{"compound": "rubidium cadmium bromide", "space_group": "Pnma", "method": "r²SCAN+rVV10", "mean atomic volume [Å^3/atom]": 30.7}
{"compound": "In4GaP2Sb3", "space_group": "R3m", "system": "+0.8% isotropic strain within the (0001) plane", "method": "DFT-r2SCAN", "mean atomic volume [Å^3/atom]": 30.4}
{"compound": "Zr4PdPt", "space_group": "P4/mmm", "method": "DFT-PBEsol", "mean atomic volume [Å^3/atom]": 19.4}
{"compound": "Al2InP3", "space_group": "P6322", "method": "DFT-r2SCAN", "mean atomic volume [Å^3/atom]": 17.8}
{"compound": "Sc4BiTe3", "space_group": "Cmmm", "method": "DFT-PBEsol", "mean atomic volume [Å^3/atom]": 24.9}
{"compound": "CsCl-type RhIn", "system": "-1% isotropic strain within the (001) plane", "method": "DFT-HSE06", "mean atomic volume [Å^3/atom]": 16.4, "measured": "unstrained RhIn (Pm-3m): volume 16.32 Å³/atom (diffraction)"}
{"compound": "DyZnIn", "space_group": "P63/mmc", "method": "DFT-r2SCAN", "mean atomic volume [Å^3/atom]": 22.4}
{"compound": "Zr3Ni3Zn", "space_group": "Cmcm", "method": "DFT-r2SCAN", "mean atomic volume [Å^3/atom]": 16.1}
{"compound": "Y3PtSi3", "space_group": "Imm2", "method": "DFT-r2SCAN", "mean atomic volume [Å^3/atom]": 21.2}
{"compound": "C52H32N6", "space_group": "P-1", "system": "at 1 GPa", "method": "r²SCAN+D3(BJ)", "remark": "doubtful: the cell isn't fully relaxed", "mean atomic volume [Å^3/atom]": 9.4, "measured": "C52H32N6 (P-1) at ambient pressure: volume 10.63 Å³/atom (295 K, diffraction)"}
{"compound": "RbBr3", "space_group": "R-3m", "method": "DFT-r2SCAN", "mean atomic volume [Å^3/atom]": 52.6}
{"compound": "Ti3Mo2", "space_group": "R-3m", "method": "r²SCAN-L", "mean atomic volume [Å^3/atom]": 16.3}
{"compound": "NaInS2", "space_group": "R-3m", "method": "AM05", "mean atomic volume [Å^3/atom]": 21.3, "measured": "volume 20.76 Å³/atom (diffraction)"}
{"compound": "Ga4AlInAs2Sb4", "space_group": "C2", "method": "DFT-PBEsol", "mean atomic volume [Å^3/atom]": 27.5}
{"compound": "BaY2TiN4", "space_group": "Cmcm", "method": "DFT-r2SCAN", "mean atomic volume [Å^3/atom]": 15.9}
{"compound": "SrCa5P3At3", "space_group": "Cm", "method": "DFT-PBEsol", "mean atomic volume [Å^3/atom]": 30.5}